Calculated properties

[r²SCAN] Lu2HgO4 (C2/m): Lu 5d electron count per atom (filled states) = 1.2, mean energy of the filled lutetium 5d states measured from the valence band edge = -2.67 eV, Lu 4f electron count per atom (filled states) = 14, mean energy of the filled lutetium 4f states measured from the valence band edge = -1.75 eV, Hg 5d electron count per atom (filled states) = 9.7, mean energy of the filled mercury 5d states measured from the valence band edge = -6.16 eV
[r²SCAN] Hf4FeN2 (Cmcm): largest local spin moment inside an integration sphere = 1.31 Bohr magnetons
[r2SCAN with HSE06 band edges] Na2PtSe2 (Cmc21), nitrogen-on-selenium substitution, site 4a at 0 0.05 0.26, in the growth that favours it most: E_f(q = +1, EF = E_VBM) = 3.15 eV, E_f(q = 0, EF = E_VBM) = 3.31 eV, E_f(q = -1, EF = E_VBM) = 4.77 eV
[r²SCAN] RhZn3Ga (P213): shear modulus = 48.6 GPa, Young modulus = 130 GPa, Poisson ratio = 0.33, D_calc = 8.60 g/cm³, bulk modulus (K) = 130 GPa, universal anisotropy = 0.06
[r²SCAN] Li3Nb3Mo4B20 (P2/m): bulk modulus B = 246 GPa
[PBEsol] ordered LiSr0.5Ca0.5Sb (P-3m1): stiffness matrix element C33 = 54.94 GPa, stiffness matrix element C44 = 31.83 GPa, Poisson's ratio (Hill) = 0.180, longitudinal sound speed in the polycrystalline material = 4.327 km/s, transverse sound velocity vt of the polycrystalline aggregate = 2.704 km/s, Debye temperature from elastic wave velocities = 301.7 K
[r²SCAN] SrCu3P2 (C2/m) (remark: metallic, and in good metals electrons carry most of the heat): B/G ratio = 1.43, longitudinal sound velocity vL = 4.71 km/s, shear-wave speed cs = 2.84 km/s, Debye sound velocity vD = 3.14 km/s, characteristic Debye temperature Θ = 370 K, κ_min = 0.91 W/(m K)
[HSE06] Mn3TiO8 (R-3m): max abs(m) in Mn atomic spheres = 2.69 Bohr magnetons
[WC] PbCd3SeTe3 (Pmm2), +1% biaxial strain in the (001) plane, other dimensions held: computed Eg (direct) = 1.398 eV
[MACE-MPA-0 (machine-learned potential)] RuCu8 (I4/mmm): stiffness matrix element C44 = 88.76 GPa, Poisson's ratio (Hill) = 0.339, longitudinal sound speed in the polycrystalline material = 4.847 km/s, transverse sound velocity vt of the polycrystalline aggregate = 2.394 km/s, Debye temperature from elastic wave velocities = 346.6 K
[r2SCAN+rVV10] Im-3m Mo (110) grown on I-42d AgGaS2 (110) (remark: this method failed a lab check: work of separation): work of interfacial separation = 2.74 J/m2
[r2SCAN+rVV10] Pm-3m FeRh (111) grown on R-3m Sb2Te2Se (0001): shortest interatomic distance across the interface = 2.69 Å, interface dipole barrier = 0.52 eV
[r²SCAN] Cr23C6 (Fm-3m) (remark: without LO-TO splitting): highest-frequency Γ mode without LO–TO splitting = 595 1/cm
[r²SCAN] Hf2Al3Si2 (C2/m): optical absorption per unit volume of a small spherical particle in water between 400 and 700 nm = 10 μm²/μm³, optical absorption per unit volume of a small spherical particle in water between 700 and 1350 nm = 4.9 μm²/μm³
[r²SCAN] CaFeO2Cl (C2/m) (remark: not the ground state): cell length a = 10.06 Å, unit-cell parameter b = 3.822 Å, lattice constant c = 8.743 Å [observed: a = 9.969, b = 3.811, c = 8.735 Å (single crystal, 295 K, single-crystal X-ray diffraction, on the paper's own axes)]
[HSE06] Sr2CrTaO6 (P4/mcc) (remark: not the ground state): computed band gap = 3.01 eV
[r2SCAN+rVV10] Ge3Te4 (R-3m): bulk modulus B = 38 GPa
[r²SCAN] BaAgO2 (P4/mmm): ΔEf = -1.62 eV atom⁻¹
[HSE06] CaAl2SiO6 (Cc): computed band gap = 6.65 eV
[SevenNet-0 (machine-learned potential)] Sr2CrF6 (Cmce): Voigt–Reuss–Hill shear modulus = 24.95 GPa, VRH-averaged elastic modulus E = 64.84 GPa, Poisson's ratio (Hill) = 0.299, longitudinal sound speed in the polycrystalline material = 4.668 km/s, transverse sound velocity vt of the polycrystalline aggregate = 2.499 km/s, Debye temperature from elastic wave velocities = 331.4 K
[r2SCAN+rVV10] CsTl2SbO4 (Pmn21): energy above hull (E_hull) = 116 meV per atom, atomisation energy per atom = 3.73 eV atom⁻¹, D_calc = 6.42 g/cm³, formation energy per atom including spin-orbit coupling = -1.230 eV atom⁻¹
[r²SCAN] HfZrCO (R3m): stiffness matrix element C11 = 390 GPa, stiffness matrix element C12 = 133 GPa, stiffness matrix element C13 = 137 GPa, stiffness matrix element C33 = 338 GPa, stiffness matrix element C44 = 128 GPa, stiffness matrix element C14 = 21.8 GPa
[r²SCAN] Ru10Ir17 (F-43m): ΔEf = -0.01 eV atom⁻¹
[r²SCAN] LaRhIrO6 (P-31c): EFG tensor eigenvalue Vzz for La = -7.63 ×10²¹ V/m², EFG asymmetry (La) = 0.00, absolute value of eQV_zz/h at the lanthanum nucleus = 38.0 MHz, max. NQR freq. (La) = 8.15 MHz, EFG asymmetry (Rh) = 0.00